Simulation summary

Crystal	Space group	Case	Theory	Remark	Result	expt.
Cr2RuRh	Pmmn	-	DFT (r2SCAN)	-	convex hull distance ΔE_hull 55 meV per atom; E_coh 4.70 eV/atom; electronic density of states at the Fermi level N(E_F) 0.69 per eV per atom; γ_bare 6.52 mJ/(mol K²); theoretical density 9.58 g/cm³	-
Pt7Sn2Sr3	R-3m, rhombohedral	-	DFT (r2SCAN)	-	convex hull distance ΔE_hull 73 meV per atom; E_coh 5.10 eV/atom; electronic density of states at the Fermi level N(E_F) 0.34 per eV per atom; γ_bare 9.6 mJ/(mol K²); theoretical density 12.54 g/cm³; DFT+SOC formation energy -0.763 eV/atom	-
BaO3	Aea2, orthorhombic	-	r2SCAN, harmonic, at constant volume	-	r2SCAN harmonic phonon heat capacity at 298 K 80.4 J/(mol K)	-
ordered Ge0.5Si0.5O2	C222_1, orthorhombic	-	DFT (r2SCAN)	-	isotropically averaged linear thermal expansion coefficient (TEC) at 300 K 13.70 ppm/°C; thermodynamic Grüneisen parameter γ_th at 300 K 0.419; isobaric heat capacity at 300 K 48.48 J/(mol K); absolute entropy at 298.15 K 50.61 J/(mol K)	-
GaNb2Pt	Pmmm, orthorhombic	-	DFT (r2SCAN)	-	convex hull distance ΔE_hull 81 meV per atom; E_coh 5.87 eV/atom; electronic density of states at the Fermi level N(E_F) 0.66 per eV per atom; γ_bare 6.20 mJ/(mol K²); theoretical density 11.53 g/cm³; DFT+SOC formation energy -0.522 eV/atom	-
a-Ge15Se85	-	-	r2SCAN+rVV10	a learned potential made the glass	S_vib(300 K) 5.10 k_B per atom; zero-point energy 26.4 meV per atom	-
InGa2MoO6	C2/c	-	r2SCAN+U	-	vibrational entropy S_vib at T = 50 K 10 J/(mol K); vibrational entropy S_vib at T = 100 K 43 J/(mol K); vibrational entropy S_vib at T = 200 K 118 J/(mol K); vibrational entropy S_vib at T = 298 K 185 J/(mol K); vibrational entropy S_vib at T = 600 K 333 J/(mol K); vibrational entropy S_vib at T = 1000 K 454 J/(mol K)	-
O5PtY2	C2/m, monoclinic	-	PET-MAD, harmonic, on a structure that the potential relaxed and DFT didn't	-	first phononic band gap edge ratio from a machine-learned interatomic potential (upper/lower, 1 when there is no gap) 1.07; vibrational zero-point energy calculated with a machine learning force field 64.3 meV per atom; vibrational entropy at 298 K from a machine-learning potential 155.2 J/(mol K)	-
V5Mo5Si6	Amm2	-	DFT (r2SCAN)	-	convex hull distance ΔE_hull 0.0 meV per atom; E_coh 5.50 eV/atom; electronic density of states at the Fermi level N(E_F) 0.71 per eV per atom; γ_bare 26.7 mJ/(mol K²); theoretical density 6.94 g/cm³	-
D019 Co3W	-	biaxial ε_∥ = -3%, (10-10) plane	PBEsol+DMFT	-	electronic specific-heat coefficient γ 16.956 mJ/(mol K²)	-
KLiO5Si2	P2_1, monoclinic	-	DFT (r2SCAN)	-	vibrational entropy S_vib at T = 50 K 13.5 J/(mol K); vibrational entropy S_vib at T = 100 K 43.2 J/(mol K); vibrational entropy S_vib at T = 200 K 102.6 J/(mol K); vibrational entropy S_vib at T = 298 K 155.7 J/(mol K); vibrational entropy S_vib at T = 600 K 277.2 J/(mol K); vibrational entropy S_vib at T = 1000 K 381.6 J/(mol K)	-
CaMnP2Rh	I-4m2, tetragonal	-	PBEsol+DMFT	-	electronic specific-heat coefficient γ 6.270 mJ/(mol K²)	-
As3Ba6O	Cmc2_1, orthorhombic	-	r2SCAN+rVV10	-	heat capacity at 50 K and constant volume 139 J/(mol K); heat capacity at 100 K and constant volume 203 J/(mol K); heat capacity at 200 K and constant volume 234 J/(mol K); heat capacity at 298 K and constant volume 242 J/(mol K); heat capacity at 600 K and constant volume 248 J/(mol K); heat capacity at 1000 K and constant volume 249 J/(mol K)	-
cesium tetrathiotungstate (Cs2WS4)	Pnma, orthorhombic	-	r2SCAN+rVV10	-	vibrational entropy S_vib at T = 50 K 63.0 J/(mol K); vibrational entropy S_vib at T = 100 K 133.0 J/(mol K); vibrational entropy S_vib at T = 200 K 225.4 J/(mol K); vibrational entropy S_vib at T = 298 K 287.0 J/(mol K); vibrational entropy S_vib at T = 600 K 403.2 J/(mol K); vibrational entropy S_vib at T = 1000 K 491.4 J/(mol K)	-
hexagonal FeInO3	-	-	r2SCAN+U	-	vibrational entropy S_vib at T = 50 K 5.0 J/(mol K); vibrational entropy S_vib at T = 100 K 21.0 J/(mol K); vibrational entropy S_vib at T = 200 K 60.0 J/(mol K); vibrational entropy S_vib at T = 298 K 94.5 J/(mol K); vibrational entropy S_vib at T = 600 K 170.5 J/(mol K); vibrational entropy S_vib at T = 1000 K 231.5 J/(mol K)	-
AlCTa2 MAX phase	P6_3/mmc, hexagonal	-	DFT (r2SCAN)	-	heat capacity at 50 K and constant volume 15.6 J/(mol K); heat capacity at 100 K and constant volume 43.2 J/(mol K); heat capacity at 200 K and constant volume 68.4 J/(mol K); heat capacity at 298 K and constant volume 80.8 J/(mol K); heat capacity at 600 K and constant volume 93.6 J/(mol K); heat capacity at 1000 K and constant volume 97.6 J/(mol K)	heat capacity = 94 J/(mol K) (ceramic, 298 K)
Cu6Ga4Y	P-6m2, hexagonal	-	DFT (r2SCAN)	-	convex hull distance ΔE_hull 47 meV per atom; E_coh 3.78 eV/atom; electronic density of states at the Fermi level N(E_F) 0.31 per eV per atom; γ_bare 8.1 mJ/(mol K²); theoretical density 7.73 g/cm³	-
lead (Pb)	Fm-3m, cubic	-	DFT (PBEsol)	-	isotropically averaged linear thermal expansion coefficient (TEC) at 300 K 22.90 ppm/°C; thermodynamic Grüneisen parameter γ_th at 300 K 2.355; isobaric heat capacity at 300 K 26.38 J/(mol K); absolute entropy at 298.15 K 62.40 J/(mol K)	linear thermal expansion coefficient = 29 10⁻⁶/K (293 K, selected literature value), Grüneisen parameter = 2.8, heat capacity = 6.32 cal/(mol K) (298 K), standard entropy = 64.8 J/(mol K) (298.15 K, evaluated compilation)
Ba2MnO3F	P4/nmm	-	r2SCAN+U	-	vibrational entropy S_vib at T = 50 K 16.1 J/(mol K); vibrational entropy S_vib at T = 100 K 56.7 J/(mol K); vibrational entropy S_vib at T = 200 K 133.7 J/(mol K); vibrational entropy S_vib at T = 298 K 192.5 J/(mol K); vibrational entropy S_vib at T = 600 K 306.6 J/(mol K); vibrational entropy S_vib at T = 1000 K 394.1 J/(mol K)	-
double perovskite tricalcium tungstate (Ca3WO6)	-	-	DFT (r2SCAN)	-	vibrational entropy S_vib at T = 50 K 13 J/(mol K); vibrational entropy S_vib at T = 100 K 50 J/(mol K); vibrational entropy S_vib at T = 200 K 134 J/(mol K); vibrational entropy S_vib at T = 298 K 205 J/(mol K); vibrational entropy S_vib at T = 600 K 357 J/(mol K); vibrational entropy S_vib at T = 1000 K 479 J/(mol K)	-
PdSeTe	P2_1/m, monoclinic	-	DFT (r2SCAN)	-	convex hull distance ΔE_hull 15 meV per atom; E_coh 3.28 eV/atom; electronic density of states at the Fermi level N(E_F) 0.40 per eV per atom; γ_bare 2.85 mJ/(mol K²); theoretical density 7.62 g/cm³; DFT+SOC formation energy -0.311 eV/atom	-
Co2Ga3Mg2	C2/m, monoclinic	biaxial ε_∥ = +2%, (001) plane	PBEsol+DMFT	-	electronic specific-heat coefficient γ 13.629 mJ/(mol K²)	-
GeS2	P63mc	element: Ge	r2SCAN+rVV10, harmonic	-	upper edge divided by lower edge of the lowest-frequency gap in the r2SCAN phonon spectrum (set to 1 without a gap) 1; E_ZPE (r2SCAN) 43.0 meV per atom; entropy of lattice vibrations at 298 K at the r2SCAN level 78.9 J/(mol K); r2SCAN Ge-projected mean phonon frequency ⟨ω⟩ 178 cm⁻¹; r²SCAN average force constant of germanium 169 N/m; one-dimensional root-mean-square displacement of germanium at 0 K from r2SCAN 0.0424 Å	GeS2 (orthorhombic, Fdd2): standard entropy = 87.4 J/(mol K) (298 K)
Al7Co2Fe2 (010) surface	C2/m, monoclinic	11.1 Å thick film	PBEsol+DMFT	-	electronic specific-heat coefficient γ 46.03 mJ/(mol K²)	-